DFT results

compound & space group & system & functional & remark & result & experiment \\
\hline
NaSnSi (sodium tin silicide) & P4/nmm & lattice parameters set to NaAlSi values & PW91 & - & DOS within ~0.2 eV of E$_{F}$ 0.417 states/eV per atom & - \\
beta-Sn & I41/amd & - & DFT-PBE & - & DOS within ~0.2 eV of E$_{F}$ 0.455 states/eV per atom; average Fermi velocity 13.17 10⁵ m/s & - \\
Ag & - & under biaxial strain of -3% in the (001) plane & DFT (r2SCAN) & - & DOS within ~0.2 eV of E$_{F}$ 0.255 states/eV per atom; average Fermi velocity 14.77 10⁵ m/s; orientationally averaged unscreened plasma frequency 9.428 eV; intraband plasma energy for polarisation parallel to the basal plane 9.418 eV; c-axis Drude plasma frequency 9.448 eV; ρ$_{0λ}$ averaged over transport directions 8.380 10⁻¹⁶ Ω m² & unstrained Ag (Fm-3m): plasma energy 9.01 eV, plasma energy 9.2 eV (Drude plasma energy), plasma energy 9.01 eV (Drude fit by eye to infrared optical constants) \\
Heusler Pd$_{2}$LiGe & - & - & DFT (r2SCAN) & - & DOS within ~0.2 eV of E$_{F}$ 0.416 states/eV per atom; average Fermi velocity 7.746 10⁵ m/s & - \\
antiperovskite Sc3InB & Pm-3m & - & DFT (LDA) & - & DOS within ~0.2 eV of E$_{F}$ 0.966 states/eV per atom & - \\
Au3Pb & Pm-3m & on the lattice of Pd3Pb & vdW-DF & - & DOS within ~0.2 eV of E$_{F}$ 0.312 states/eV per atom & - \\
TiS$_{2}$ (titanium sulfide) & P-3m1 & - & WC & - & DOS within ~0.2 eV of E$_{F}$ 0.194 states/eV per atom; average Fermi velocity 3.487 10⁵ m/s & - \\
Re3Ga & Pm-3n & - & DFT-PBE & - & DOS within ~0.2 eV of E$_{F}$ 0.787 states/eV per atom & - \\
B2 PdCu & Pm-3m & -1% uniaxial strain along [110] & DFT-PBEsol & doubtful & DOS within ~0.2 eV of E$_{F}$ 0.718 states/eV per atom & - \\
α-Ta$_{2}$C & - & - & DFT (r2SCAN) & - & DOS within ~0.2 eV of E$_{F}$ 0.220 states/eV per atom; average Fermi velocity 4.999 10⁵ m/s; orientationally averaged unscreened plasma frequency 3.809 eV; intraband plasma energy for polarisation parallel to the basal plane 3.665 eV; c-axis Drude plasma frequency 4.083 eV; ρ$_{0λ}$ averaged over transport directions 22.42 10⁻¹⁶ Ω m² & - \\
CsCl-type CdAg & - & at 3 GPa & DFT-PBE & - & DOS within ~0.2 eV of E$_{F}$ 0.244 states/eV per atom; average Fermi velocity 14.74 10⁵ m/s; orientationally averaged unscreened plasma frequency 9.325 eV; ρ$_{0λ}$ averaged over transport directions 8.805 10⁻¹⁶ Ω m² & - \\
TaC$_{2}$ (tantalum carbide) & P6/mmm & lattice parameters set to TaB$_{2}$ values & DFT (LDA) & - & DOS within ~0.2 eV of E$_{F}$ 0.480 states/eV per atom; average Fermi velocity 7.901 10⁵ m/s; orientationally averaged unscreened plasma frequency 10.16 eV; intraband plasma energy for polarisation parallel to the basal plane 10.35 eV; c-axis Drude plasma frequency 9.783 eV; ρ$_{0λ}$ averaged over transport directions 4.324 10⁻¹⁶ Ω m² & - \\
LuNiC$_{2}$ (lutetium nickel carbide) & Amm2 & lattice parameters set to LaNiC$_{2}$ values & DFT-PBEsol & - & DOS within ~0.2 eV of E$_{F}$ 0.281 states/eV per atom; average Fermi velocity 4.306 10⁵ m/s; orientationally averaged unscreened plasma frequency 3.341 eV; ρ$_{0λ}$ averaged over transport directions 20.43 10⁻¹⁶ Ω m² & - \\
half-Heusler BiCuMg & F-43m & - & DFT-PBEsol & - & DOS within ~0.2 eV of E$_{F}$ 0.189 states/eV per atom; average Fermi velocity 8.042 10⁵ m/s; G$_{VRH}$ 31.92 GPa; VRH-averaged elastic modulus E 82.22 GPa; C$_{11}$ 101.5 GPa; C$_{12}$ 46.26 GPa & - \\
L12 SnPt$_{3}$ & - & under biaxial strain of -1% in the (001) plane & DFT (LDA) & - & DOS within ~0.2 eV of E$_{F}$ 0.288 states/eV per atom; average Fermi velocity 3.212 10⁵ m/s & - \\
B1 InP & - & - & DFT (LDA) & - & DOS within ~0.2 eV of E$_{F}$ 0.561 states/eV per atom; average Fermi velocity 7.489 10⁵ m/s & - \\
B2 AlCo & Pm-3m & - & DFT (r2SCAN) & - & DOS within ~0.2 eV of E$_{F}$ 0.343 states/eV per atom; average Fermi velocity 3.064 10⁵ m/s; orientationally averaged unscreened plasma frequency 3.818 eV; intraband plasma energy for polarisation parallel to the basal plane 3.812 eV; c-axis Drude plasma frequency 3.831 eV; ρ$_{0λ}$ averaged over transport directions 19.48 10⁻¹⁶ Ω m² & - \\
Ag-In-Sn compound AgInSn & R3m & - & r2SCAN+SOC & - & DOS within ~0.2 eV of E$_{F}$ 0.428 states/eV per atom; average Fermi velocity 10.51 10⁵ m/s & - \\
LaAuGe (lanthanum gold germanide) & P6$_{3}$mc & at 2 GPa & DFT (r2SCAN) & doubtful & DOS within ~0.2 eV of E$_{F}$ 0.172 states/eV per atom & - \\
Ta$_{3}$TiC$_{4}$ (tantalum titanium carbide) & Cmmm & - & DFT-PBEsol & - & DOS within ~0.2 eV of E$_{F}$ 0.301 states/eV per atom & - \\
La-Cu-Al compound LaCuAl$_{3}$ & - & (100) film, thickness ≈ 8 Å & DFT-PBEsol & - & DOS within ~0.2 eV of E$_{F}$ 0.631 states/eV per atom & - \\
Ag-Au compound Ag$_{3}$Au & Fm-3m & lattice parameters set to Li$_{3}$Au values & DFT-PBE & - & DOS within ~0.2 eV of E$_{F}$ 0.251 states/eV per atom; average Fermi velocity 13.54 10⁵ m/s & - \\
fluorite-type NbH2 & Fm-3m & - & PW91 & - & DOS within ~0.2 eV of E$_{F}$ 0.325 states/eV per atom; average Fermi velocity 5.506 10⁵ m/s & - \\
LaRu$_{2}$Ge$_{2}$ (lanthanum ruthenium germanide) & I4/mmm & - & DFT-PBE & - & DOS within ~0.2 eV of E$_{F}$ 0.493 states/eV per atom & - \\